First-principles data

RbSrCl3 [Pnma], holes / HSE06 with spin–orbit coupling (remark: The holes are so heavy that they may hop rather than move in bands, which the calculation assumes) / peak relaxation-time-normalized power factor at 900 K: 7.2 ×10¹⁰ W/(m K² s)
monoclinic La2NiO6Ti [P2_1/c] / r²SCAN+U / Néel temperature TN: 15 K / MFA critical temperature Tc: 23 K / Curie–Weiss θ: -21 K / magnon bandwidth: 6.2 meV / maximum magnon velocity: 4.0 km/s
Y3Ni2Cu4 [C2/m] / r2SCAN meta-GGA / ε2^inter(3 eV): 10 / ε2^inter(5 eV): 4.5
rhombohedral HgS3SeZn3 [R3m] / PET-OMat-S+D3(BJ) (machine-learned potential) / ΔEf: -0.6 eV per atom
hexagonal Al6BaPt4 [P-6m2] / r2SCAN meta-GGA / density of states at the Fermi level with spin-orbit coupling: 0.35 per eV per atom
delafossite CoCuO2 / r²SCAN+U (remark: One compound that might be among its lowest competing phases, Cu5Co19O32 (structure by analogy, space group R3m, with 56 atoms in its primitive cell), went uncalculated, so the energy above the hull may be too low) / formation energy relative to the convex hull: 0.0 meV per atom
orthorhombic CaO6Ru2 [Pnma], T = 600 K / r2SCAN meta-GGA / lattice contribution to the thermal conductivity parallel to a: 3.2 W/(m K) / lattice thermal conductivity along the b axis: 5.0 W/(m K) / κ_lat (c axis): 3.2 W/(m K)
orthorhombic Al2GaHf3Ir2Ni [Amm2] / r2SCAN meta-GGA / bare plasma frequency ωpl: 1.91 eV / rms electron group velocity at EF: 3.00 ×10⁵ m/s / interconnect figure of merit ρλ: 46.8 ×10⁻¹⁶ Ω m² / minimum plasma frequency: 1.04 eV / maximum plasma energy ħω_p: 2.93 eV / ρ0λ along the best axis: 23.4 ×10⁻¹⁶ Ω m²
SnIrS4 [C2/m] / r²SCAN+rVV10 / Sn 5s electron count per atom (filled states): 1.3 / mean energy of the filled tin 5s states measured from the Fermi level: -7.43 eV / Sn 5p electron count per atom (filled states): 1.9 / Ir 5d electron count per atom (filled states): 7.4 / mean energy of the filled iridium 5d states measured from the Fermi level: -2.79 eV / S 3p electron count per atom (filled states): 4.4
tetragonal Ga2PdSc3 [P4/mmm] / PET-OMat-S (machine-learned potential) / lowest optical-branch frequency at the BZ center (negative for an imaginary mode): 85.80 cm^-1
monoclinic Cd5HgO6 [C2/m], (001) plane strained biaxially by +0.8% / SevenNet-0 (machine-learned potential) / volume per atom: 14 Å3/atom
orthorhombic FeO7RuY2 [Imma] / r²SCAN+U / rms displacement of Y along the a axis at 298 K: 0.077 Å / r.m.s. amplitude of vibration of yttrium parallel to the b axis at 298 K: 0.082 Å / rms thermal displacement of Y atoms parallel to c at 298 K: 0.079 Å / rms displacement of Fe along the a axis at 298 K: 0.063 Å / r.m.s. amplitude of vibration of iron parallel to the b axis at 298 K: 0.065 Å / rms thermal displacement of Fe atoms parallel to c at 298 K: 0.063 Å
triclinic C12H16N6O20Zn [P-1] / r²SCAN+rVV10 shifted to the HSE06 gap / index of refraction at 589 nm for light polarized 46° from the c-axis: 1.53 / n (λ = 589 nm, E at 33° to b): 2.20 / index of refraction at 589 nm for light polarized 45° from the c-axis: 2.33
triclinic Cl6HU [P-1] / r²SCAN+rVV10 / saturation magnetic polarisation Js: 0.056 T
orthorhombic AuKSe [Cmcm], vacancy on the Au sublattice (VAu), defect formation energy minimized over growth conditions / r²SCAN+rVV10 with HSE06 band edges / formation energy with the Fermi level at midgap: 0.00 eV
orthorhombic Hf2MgO5 [Cmcm], T = 600 K / r2SCAN meta-GGA / κL ∥ a (within one 100 nm grain): 4.3 W/(m K) / grain-interior phonon thermal conductivity parallel to b at 100 nm grain size: 2.8 W/(m K) / single-grain lattice thermal conductivity κl (c axis, 100 nm grain): 3.0 W/(m K)
monoclinic CS2V6 [C2/m] / r2SCAN meta-GGA / reflectivity at 450 nm: 55 % / reflectivity at 550 nm: 58 % / reflectivity at 633 nm: 60 % / reflectivity at 650 nm: 60 %
delta-Y2S3 [P21/m] / r2SCAN meta-GGA / electron DOS effective mass: 0.88 m₀ / CB effective density of states at room temperature: 2.1e+19 cm^-3 / splitting between the lowest and second-lowest conduction bands: 0.09 eV / hole effective mass mp*: 1.3 m₀ / valence band DOS mass: 1.2 m₀ / NV (300 K): 3.2e+19 cm^-3
hexagonal Mg5Rh2 [P6_3/mmc] / r2SCAN meta-GGA / volumetric mass density: 4.29 g/cm^3 / energy relative to competing phases: 10 meV per atom / crystal binding energy relative to isolated atoms: 3.15 eV per atom / total density of states (TDOS) at EF: 0.34 per eV per atom
monoclinic Cu3Ga3Se2Te4 [C2], Co on the Cu site (CoCu) / the study of a defect (r²SCAN+rVV10, along one configuration coordinate) / defect emission linewidth (FWHM) at room temperature: 0.16 eV
Ca2BiF [P21/c], Ca 2p3/2 core level / HSE06 hybrid DFT / core-electron binding energy (CEBE) measured from the VB top: 345.71 eV
tetragonal AlFe2Ga3Rh6 [I4mm] / DFT (PBEsol) / magnetic moment: 0.7 μB per atom
tetragonal strontium selenate [I4_1/a] / r²SCAN shifted to the HSE06 gap / refractive index in the long-wavelength limit: 1.74 / clamped-ion dielectric permittivity ε(∞): 3.01 / refractive index at a wavelength of 589 nm: 1.75 / long-wavelength birefringence: 0.023 / Δn at 589 nm: 0.024 / Abbe value: 58
chalcopyrite MgSiP2 [I-42d] / HSE06 hybrid DFT / calculated Eg^dir: 1.991 eV; vs experiment: band gap 2.34 eV (chalcopyrite, UV-vis-NIR transmittance)